Simulation summary

crystal	space group	case	functional	remark	result	experimental value
4H-SiC, doped with 10^18.3 cm⁻³ Al, grown at 1700 °C with anion share 1 and 10^−1 bar of hydrogen, annealed at 1200 °C	-	-	HSE06 defect energies with charge correction	hydrogen from H2 or its compound with the anion, whichever gives it the lower chemical potential	acceptor ionization energy 0.213 eV	-
cubic Co3O4	-	-	PBEsol	-	largest local magnetic moment (spin contribution) 2.184 μB	ordered moment = 3.25 μB (for Co, 4.2 K, Co2+ site)
Sr2P2S6	P21/c	-	r2SCAN+rVV10	-	formation energy from the elements -1.3 eV per atom	-
LuOBr	P4/nmm	-	r2SCAN	-	volumetric mass density 7.38 g/cm³; crystal binding energy relative to isolated atoms 5.97 eV per atom	-
SrFe2Se4	I422	-	r2SCAN+rVV10	-	volumetric mass density 4.80 g/cm³; crystal binding energy relative to isolated atoms 4.18 eV per atom	-
A15 Nb3Ga	-	-	r2SCAN	-	volumetric mass density 8.422 g/cm³; average nearest-neighbour interatomic distance 2.656 angstrom; a 5.160 angstrom; mean distance between the gallium site and the 12 closest atoms 2.885 angstrom	a = 5.181 Å (Cr3Ga type)
SrBiO2Cl	Cmcm	-	HSE06	-	calculated smallest valence-to-conduction band separation at the same k-point 4.58 eV; calculated SOC-corrected band gap 4.22 eV; volumetric mass density 5.98 g/cm³; energy above the lowest-energy combination of other phases 7 meV per atom	band gap = 3.5 eV (powder)
SnP7	R-3	gap: HSE06, wavelength: 589, thickness: 500	r2SCAN	-	calculated Kane energy at the minimum direct band gap 1.96 eV	-
B3 AlP	-	+2% [001] uniaxial strain, lateral dimensions fixed	PBE	-	harmonic average of the effective mass of holes over crystal directions 0.341 m₀; energy relative to the unstrained structure 3.169 meV per atom; uniaxial stress (tension positive) 2.476 GPa	-
AlSeCl7	R3m	-	r2SCAN+D4	-	magnetic moment 0.0 μ_B/atom	-
L12 ScPt3	-	-	PBEsol	without LO-TO splitting	ω_max(Γ) 236 cm⁻¹	-
La3V4O12	Pmm2	-	PBE	-	atomic volume 12 Å³/atom	-
LiAsSe	P21/m	-	r2SCAN	-	volumetric mass density 3.85 g/cm³; energy above the lowest-energy combination of other phases 74 meV per atom; crystal binding energy relative to isolated atoms 3.01 eV per atom; DOS(EF) 0.01 per eV per atom	-
zincblende InP	-	6 GPa	PET-OMAD-S (machine-learned potential)	-	bulk modulus K 92 GPa	InP (F-43m) at ambient pressure: bulk modulus = 71 GPa (from measured elastic constants)
defect chalcopyrite CdIn2Te4	-	-	PET-OMAD-S (machine-learned potential)	-	Voigt–Reuss–Hill shear modulus 13.63 GPa; VRH-averaged elastic modulus E 34.54 GPa; second-order elastic constant C11 35.44 GPa; second-order elastic constant C12 18.36 GPa; second-order elastic constant C13 19.85 GPa; second-order elastic constant C33 35.71 GPa	-
Ge3Ir2S3	R-3	without spin polarization	PBE	-	atomic volume 19 Å³/atom	-
TaSi	Pm-3m	-	r2SCAN	doubtful	mean Fermi speed 5.095 10⁵ m/s	-
Li3Sb	Fm-3m	-	r2SCAN, of the electrons alone, at long wavelengths	-	refractive index 2.950; Δn 0.000	-
Sr2Mg12Sn7	P-6	temperature: 300	Boltzmann equation in PET-MAD, on a structure that the potential relaxed and DFT didn't	-	mean phonon thermal conductivity κph at 300 K from the Peierls-Boltzmann equation with a learned interatomic potential 1.12 W/(m K); BTE-calculated κ_latt in the direction of easiest heat flow at 300 K (ML interatomic potential) 1.58 W/(m K); smallest eigenvalue of κ_lat (ML potential, phonon BTE, T = 300 K) 0.89 W/(m K); max/min LTC anisotropy at 300 K (MLIP-BTE) 1.77; isotropic average of κl at 300 K in the absence of isotopic disorder (MLFF-based Boltzmann transport calculation) 1.14 W/(m K); MLIP-predicted mean relative line width of the phonon modes at 300 K from the Peierls-Boltzmann equation 2.5 %	-
CuGaCl4	P-42c	-	HSE06	-	calculated smallest valence-to-conduction band separation at the same k-point 3.69 eV	-
RbCd4As3	P4/mmm	temperature: 300, doping: 20	r2SCAN's bands with HSE06's correction to the gap (with spin-orbit coupling)	-	calculated bandgap including spin-orbit coupling (negative if the bands overlap) 0.57 eV	-
CdGa2S4	P-42m	-	HSEsol	-	magnetic moment 0.0 μ_B/atom	-
Cs2PdF6	Fm-3m	-	r2SCAN+rVV10	-	bulk modulus K 21 GPa	-
fluorite CaF2	-	-3% (001) biaxial strain	PBEsol	without LO-TO splitting	ω_max(Γ) 356 cm⁻¹	unstrained CaF2 (fluorite, Fm-3m): highest zone-centre phonon = 320 cm⁻¹ (Raman spectroscopy)
Al6PN5	P31m	-	PBEsol	-	Voigt–Reuss–Hill shear modulus 96.29 GPa; VRH-averaged elastic modulus E 243.5 GPa; highest Γ-point phonon frequency of the simulation cell 718.7 cm⁻¹; mixing energy relative to AlN and AlP in the P63mc structure 115.8 meV per atom; ν_VRH 0.264; longitudinal acoustic velocity (polycrystalline average) 9.841 km s⁻¹	-
rocksalt TaC	-	-0.8% (001) biaxial strain	LDA	-	density of electronic states g(E) within roughly 0.2 eV on either side of the Fermi level 0.308 states/eV per atom; mean Fermi speed 9.687 10⁵ m/s; ħω_p (directional average) 8.420 eV; ab-plane unscreened plasma frequency 8.451 eV; bare c-axis plasma frequency ωp,c 8.357 eV; product of resistivity and electron mean free path, averaged over directions 6.795 10⁻¹⁶ Ω m²	unstrained TaC (Fm-3m): plasma energy = 7.9 eV (fit to optical phase data)
YInN2	R-3m	-	r2SCAN	-	volumetric mass density 7.08 g/cm³; energy above the lowest-energy combination of other phases 80 meV per atom; crystal binding energy relative to isolated atoms 4.97 eV per atom	-
AlB2-type WB2	P6/mmm	-	r2SCAN	-	volumetric mass density 13.00 g/cm³; crystal binding energy relative to isolated atoms 6.83 eV per atom; DOS(EF) 0.43 per eV per atom	WB2 (hexagonal): density = 12.75 g/cm³
Sn3TeI2Br2	P-3m1	-	HSE06	-	calculated E_gap 1.5 eV	-
B1 TiC	-	6 GPa	GFN1-xTB (tight binding)	without LO-TO splitting	ω_max(Γ) 403 cm⁻¹	-
CaZn2P2	P-3m1	10 GPa	PBEsol	-	lowest zone-center optical phonon frequency (negative if imaginary) 101.8 cm⁻¹; directionally averaged lattice thermal conductivity κL at 300 K 11.53 W/(m K); κL perpendicular to c at 300 K 12.96 W/(m K); κL,c(300 K) 8.656 W/(m K); κl,avg (300 K, no isotope scattering) 12.02 W/(m K)	CaZn2P2 (P-3m1) at ambient pressure: thermal conductivity = 3.3 W/(m K) (295 K, experimental lattice thermal conductivity)
TaNi2Zn	Fm-3m	-	r2SCAN	-	magnetic moment 0.0 μ_B/atom	-